Calculated properties

## L12 Ir3Hf, at 2 GPa
BEEF-vdW results
bulk modulus: 278 GPa
experiment: Ir3Hf (Pm-3m): bulk modulus 279 GPa (powder, high-pressure X-ray diffraction)

## cubic AgNi3N [Pm-3m, No. 221]
PET-OMat-S (machine-learned potential) results
remark: without LO-TO splitting
top optical phonon: 464 cm-1

## RbCuHfSe3 [P21/m]
perturbation theory (r²SCAN) results
electronic permittivity, as AMSET was given it: 6.6

## tetragonal AuFe2WN [P4/mmm, No. 123]
PET-OMat-S (machine-learned potential) results
remark: not the ground state
bulk modulus: 174 GPa

## monoclinic ordered Mg0.8Cd0.2Te [Cm, No. 8], neutral vacancy on the magnesium sublattice (V_Mg) (site 3 of 4), 30-atom supercell, referenced to the pure elements
LAK results
remark: doubtful: it includes the strain energy of another functional's geometry
defect formation energy: 4.12 eV

## triclinic Tl2SiS3 [P-1, No. 2], vacancy on the sulfur sublattice (V_S), 2i Wyckoff site with reduced coordinates (0.13, 0.51, 0.23)
DD-RSH-CAM results
remark: further charges may be stable
transition level above valence band (+2/0): 1.05 eV
transition level below conduction band (+2/0): 1.87 eV
transition level above valence band (0/-2): 2.69 eV
transition level below conduction band (0/-2): 0.23 eV

## monoclinic NbNaOCl4 [C2, No. 5]
r²SCAN+rVV10 results
electrons per atom (filled shells, Nb 4d): 2.8
band centre from the valence band top (filled shells, Nb 4d): -3.05 eV
electrons per atom (filled shells, O 2p): 4.7
band centre from the valence band top (filled shells, O 2p): -2.73 eV
electrons per atom (filled shells, Cl 3p): 5.4
band centre from the valence band top (filled shells, Cl 3p): -1.36 eV

## monoclinic Al2In3SbSe6 [C2/m, No. 12]
r2SCAN results
volume: 25.1 Å³/atom